{"compound": "MnSeI", "space_group": "Pmmn", "method": "r²SCAN+rVV10", "mean atomic volume [Å3/atom]": 27.9}
{"compound": "Ge2TeS2Se", "space_group": "Cm, #8", "method": "r²SCAN+D3(BJ)", "mean atomic volume [Å3/atom]": 30.1}
{"compound": "ScRh6Si4", "space_group": "P-6m2, #187", "method": "DFT (r2SCAN)", "mean atomic volume [Å3/atom]": 14.1}
{"compound": "MnCr2Te4", "space_group": "P-1, #2", "method": "DFT (r2SCAN)", "mean atomic volume [Å3/atom]": 25.5}
{"compound": "IrCu8", "space_group": "I4/mmm, #139", "system": "+1.5% uniaxial strain along [110]", "method": "DFT (r2SCAN)", "mean atomic volume [Å3/atom]": 11.8}
{"compound": "Ti3Al", "space_group": "P6_3/mmc, #194", "system": "+0.5% biaxial strain in the (11-20) plane", "method": "hybrid DFT (HSE06)", "mean atomic volume [Å3/atom]": 16.5, "experiment": "unstrained Ti3Al (P63/mmc): volume 16.72 Å³/atom (300 K, diffraction)"}
{"compound": "YMg2Ag2Sn2", "space_group": "R-3m, #166", "method": "DFT (r2SCAN)", "mean atomic volume [Å3/atom]": 22.0}
{"compound": "SeI2", "space_group": "Fd-3m, #227", "method": "r²SCAN+rVV10", "mean atomic volume [Å3/atom]": 85.3}
{"compound": "Sr2RuC18H18Cl6", "space_group": "P-3, #147", "method": "r²SCAN+rVV10", "mean atomic volume [Å3/atom]": 11.3}
{"compound": "Co2GeO5", "space_group": "C2, #5", "system": "no spin", "method": "r²SCAN+U", "mean atomic volume [Å3/atom]": 10.8}
{"compound": "Fe2Co2Ni2GaAl", "space_group": "P-4m2, #115", "method": "DFT (r2SCAN)", "mean atomic volume [Å3/atom]": 11.7}
{"compound": "Ni2AlSi3", "space_group": "I-42d", "method": "DFT (r2SCAN)", "mean atomic volume [Å3/atom]": 13.2}
{"compound": "Hg7S2Te5", "space_group": "R3m", "system": "at 1 GPa", "method": "DFT-PBEsol", "mean atomic volume [Å3/atom]": 31.2}
{"compound": "Y6MgFe2", "space_group": "Immm", "method": "DFT (r2SCAN)", "mean atomic volume [Å3/atom]": 26.9}
{"compound": "Ti3NbP5", "space_group": "P3m1, #156", "method": "r²SCAN+rVV10", "mean atomic volume [Å3/atom]": 15.6}
{"compound": "W2VSnS8", "space_group": "Imm2", "method": "rVV10", "mean atomic volume [Å3/atom]": 19.7}
{"compound": "CN2OS2", "space_group": "P2_12_12_1, #19", "method": "PBEsol+D3", "remark": "doubtful: it relaxed to a cell whose proportions differ from the given one's by over 8%", "mean atomic volume [Å3/atom]": 15.1}
{"compound": "K2CdZnCl6", "space_group": "R-3, #148", "method": "r²SCAN+rVV10", "mean atomic volume [Å3/atom]": 24.6}
{"compound": "CuInHfS3", "space_group": "Cmcm, #63", "method": "DFT (r2SCAN)", "mean atomic volume [Å3/atom]": 21.0}
{"compound": "C10H5Ag2N3O4", "space_group": "Cc, #9", "method": "r²SCAN+rVV10", "mean atomic volume [Å3/atom]": 10.7, "experiment": "volume 11.31 Å³/atom (298 K, diffraction)"}
{"compound": "Ba2Ni7P4", "space_group": "Pmn2_1, #31", "method": "DFT (r2SCAN)", "mean atomic volume [Å3/atom]": 15.6}
{"compound": "CaAg2Se2", "space_group": "P-3m1, #164", "method": "DFT-PBEsol", "mean atomic volume [Å3/atom]": 22.2}
{"compound": "ScTiN2", "space_group": "P4/mmm, #123", "method": "DFT (r2SCAN)", "mean atomic volume [Å3/atom]": 10.3}
{"compound": "CsBiS2", "space_group": "R3m", "method": "DFT (r2SCAN)", "mean atomic volume [Å3/atom]": 30.8}
{"compound": "W2Nb2Si3Ge", "space_group": "Pm, #6", "method": "r²SCAN+SOC", "mean atomic volume [Å3/atom]": 15.7}
{"compound": "SrIr2GaSi", "space_group": "P4/nmm, #129", "method": "DFT (r2SCAN)", "mean atomic volume [Å3/atom]": 18.1}
{"compound": "CsLaPbF6", "space_group": "P3, #143", "method": "hybrid DFT (HSE06)", "mean atomic volume [Å3/atom]": 17.4}
{"compound": "SrMgCu2Ge2", "space_group": "P-3m1", "method": "DFT-PBEsol", "mean atomic volume [Å3/atom]": 18.5}
{"compound": "BaAu2GaGe", "space_group": "P4/nmm, #129", "method": "DFT (r2SCAN)", "mean atomic volume [Å3/atom]": 22.9}
{"compound": "LuRuO4", "space_group": "P2_1/c, #14", "method": "DFT (r2SCAN)", "mean atomic volume [Å3/atom]": 11.6}
{"compound": "Mg4IrCuIn2", "space_group": "P-6m2, #187", "method": "MACE-MPA-0 (machine-learned potential)", "mean atomic volume [Å3/atom]": 19.8}
{"compound": "LiBSe2", "space_group": "I-42d, #122", "system": "-0.5% uniaxial strain along [001]", "method": "MACE-MPA-0 (machine-learned potential)", "mean atomic volume [Å3/atom]": 18.1}